Calculated properties

Ni2CaAs2 (I4/mmm) by r2SCAN => convex hull distance ΔE_hull 0.0 meV/atom, cohesive energy 4.15 eV atom⁻¹, electronic density of states at the Fermi level N(EF) 0.46 per eV per atom, unrenormalized Sommerfeld coefficient γ0 5.45 mJ/(mol K²), density ρ 6.25 g/cm3 [experiment: Sommerfeld coefficient = 9.3 mJ/(mol K²) (from 2 to 10 K, from the heat capacity, on a single crystal)]
Ba3TlBr (P21/m) by r2SCAN+rVV10 => convex hull distance ΔE_hull 12 meV/atom, cohesive energy 3.11 eV atom⁻¹, electronic density of states at the Fermi level N(EF) 0.50 per eV per atom, unrenormalized Sommerfeld coefficient γ0 5.90 mJ/(mol K²), density ρ 5.32 g/cm3, ΔEf with SOC -1.034 eV atom⁻¹
AlAg3Mg2 (Cmmm) by r2SCAN => convex hull distance ΔE_hull 11 meV/atom, cohesive energy 2.77 eV atom⁻¹, electronic density of states at the Fermi level N(EF) 0.22 per eV per atom, unrenormalized Sommerfeld coefficient γ0 3.18 mJ/(mol K²), density ρ 6.40 g/cm3
Ir6ZrSc5 (Immm) by r2SCAN => convex hull distance ΔE_hull 16 meV/atom, cohesive energy 6.79 eV atom⁻¹, electronic density of states at the Fermi level N(EF) 0.53 per eV per atom, unrenormalized Sommerfeld coefficient γ0 14.9 mJ/(mol K²), density ρ 12.06 g/cm3, ΔEf with SOC -1.063 eV atom⁻¹